Computed values

ordered Sb₂Se₂.₂₅S₀.₇₅ (P1̄), start: r²SCAN by G0W0 from r2SCAN -> least direct gap by G0W0 from r2SCAN 1.62 eV, excess of the least direct gap over the band gap by G0W0 from r2SCAN 0.07 eV
BaLaCuS₃ (Pnma) by DFT-r2SCAN -> highest polar longitudinal frequency 294 cm-1
Heusler Ni₂NbGa (Fm3̄m) by DFT-r2SCAN -> formation energy -0.36 eV per atom
MgAu₇ (Fm3̄m) by DFT-r2SCAN -> permittivity at 633 nm (ε1) -12, permittivity at 633 nm (ε2) 3.3
CaZnVF6 (P-31c) by r2SCAN+U -> field gradient Vzz (Ca) -0.24 ×10²¹ V/m², field gradient's asymmetry (Ca) 0.00, quadrupole coupling size (Ca) 0.234 MHz, highest NQR line (Ca) 0.050 MHz, field gradient Vzz (Zn) 1.16 ×10²¹ V/m², field gradient's asymmetry (Zn) 0.00
CaIrO₃ (R3̄c) by DFT-HSE06 -> computed band gap 0.00 eV [measured: CaIrO3 (post-perovskite, Cmcm): band gap = 0.34 eV (resistivity)]
Ta₅W₄Rh (P4/mmm) by DFT-r2SCAN (remark: metallic, and in good metals electrons carry most of the heat) -> bulk over shear modulus 3.18, longitudinal sound speed 4.59 km/s, transverse sound speed 2.16 km/s, mean sound speed 2.43 km/s, Debye temperature 283 K, minimum lattice thermal conductivity 0.76 W/(m K)
Cs₂VW₃O₁₂ (R3̄m) by r2SCAN+U shifted to the HSE06 gap -> computed onset above band gap 0.26 eV, onset of direct absorption at 10 per μm 4.25 eV, direct absorption at 589 nm 0.00 per μm, efficiency of an ideal solar cell 0.5 μm thick by direct absorption 7.2 %
Ca₂ScIrO₆ (C2/m) by DFT-HSE06 -> sizes of the largest moments within atomic spheres (Ir) 0.92 μB, sizes of the largest moments within atomic spheres (O) 0.15 μB
C₇H₈O₂Te (P1̄) by rVV10 -> lowest optical phonon at the zone centre (negative if imaginary) 29.56 cm⁻¹
Ir₄PdNi (Amm2) by MACE-MPA-0 (machine-learned potential) (remark: without LO-TO splitting) -> highest zone-center phonon frequency 190 cm⁻¹
NbFe₄Au (F4̄3m) by r2SCAN with spin–orbit coupling -> spin magnetisation 1.23 T
Tl₂CdF₄ (I4/mmm) by r2SCAN shifted to the HSE06 gap -> refractive index at 589 nm (across c) 1.84, refractive index at 589 nm (along c) 1.87
KUSiO₅ (C2/c) by r2SCAN+U -> sizes of spin moments (with spin-orbit coupling, U) 0.82 μB
LaPdCd (P6̄2m) by DFT-r2SCAN -> electrons per atom (filled shells, Cd 4d) 9.9, band centre from the Fermi level (filled shells, Cd 4d) -8.98 eV
CaAgW₂O₈ (P1̄) by DFT-r2SCAN -> Neel temperature 43 K, mean field temperature 134 K, Curie Weiss temperature -138 K, magnon bandwidth 101 meV, fastest magnon speed 88 km/s, slowest magnon speed 2.3 km/s
YCoNiGa2 (I-4m2) by DFT-r2SCAN (remark: metallic, and in good metals electrons carry most of the heat) -> bulk over shear modulus 2.48, longitudinal sound speed 4.88 km/s, transverse sound speed 2.50 km/s, mean sound speed 2.80 km/s, Debye temperature 329 K, minimum lattice thermal conductivity 0.86 W/(m K)
rhombohedral AgInO₂(011̄2) with an orthorhombic RuAl₂(111) overlayer by r2SCAN+rVV10 with HSE06 band edges -> valence offset (film less substrate) 1.91 eV, conduction offset (film less substrate) 0.89 eV
Sr₄BiSbO (I4mm), evaluated at temperature T = 300 K by r2SCAN+rVV10 -> lattice thermal conductivity (a) 2.5 W/(m K), lattice thermal conductivity (b) 2.5 W/(m K), lattice thermal conductivity (c) 1.2 W/(m K)
Cmce Bi2TeO6(010) on I-42m Cu2ZnGeS4(001) by r2SCAN+rVV10 with HSE06 band edges -> valence offset (film less substrate) -2.00 eV, conduction offset (film less substrate) -0.696 eV
TbNiGe (Pnma) by DFT-r2SCAN -> reflectance (450 nm) 41 %, reflectance (550 nm) 43 %, reflectance (633 nm) 45 %, reflectance (650 nm) 46 %
SiN₂S₂O₈F₆ (C2/m) by rev-vdW-DF2 -> net magnetic moment 0.00 μB per atom
CsZn₂NpCl₈ (R3̄) by DFT-HSE06 -> computed band gap 3.88 eV
MnIr₄(121) surface (I4/m), outermost layer MnIr₄, subsurface MnIr₄ by DFT-r2SCAN -> surface energy 2.31 J/m²
amorphous Si0.54Al0.25B0.14Ti0.07O1.805 by r2SCAN+rVV10 (remark: a learned potential made the glass) -> density 2.364 g/cm³, Young's modulus 69.382 GPa, mean coordination of the cations 3.967, mean bond length 1.649 Å, formation energy -2.955 eV/atom
Mn₃Ir₅ (Cmmm) by DFT-PBEsol -> current weighted mean free path at 300 K 8.1 nm, currents spin polarisation towards the majority -14 %
Sc8Te (I4/mmm), (100) surface by DFT-r2SCAN -> surface energy 1.03 J/m²
hexagonal WSe₂(0001) with a tetragonal CdSnP₂(101) overlayer by r2SCAN+rVV10 with HSE06 band edges -> valence offset (film less substrate) 0.304 eV, conduction offset (film less substrate) 0.0876 eV
KPH₄ (Cmcm) by r2SCAN shifted to the HSE06 gap -> onset of direct absorption at 1 per μm 3.45 eV, computed onset above band gap 0.31 eV, onset of direct absorption at 10 per μm 4.56 eV, direct absorption at 589 nm 0.00 per μm, efficiency of an ideal solar cell 0.5 μm thick by direct absorption 1.3 %
delafossite CuGaO₂ by DFT-r2SCAN -> bulk over shear modulus 2.65, longitudinal sound speed 6.46 km/s, transverse sound speed 3.23 km/s, mean sound speed 3.63 km/s, Debye temperature 487 K, minimum lattice thermal conductivity 1.5 W/(m K)
Cs₂Ni₃S₄ (P6₃/mmc), Ba incorporated on the Cs sublattice, under the most favorable growth conditions for the defect by r2SCAN+rVV10 with HSE06 band edges (remark: further charges may be stable) -> formation energy with Fermi level in mid gap 1.12 eV
Ga₃AlBAs₅(010) surface (Cm), t_film = 7.7 Å by sX-LDA -> computed smallest direct gap 1.333 eV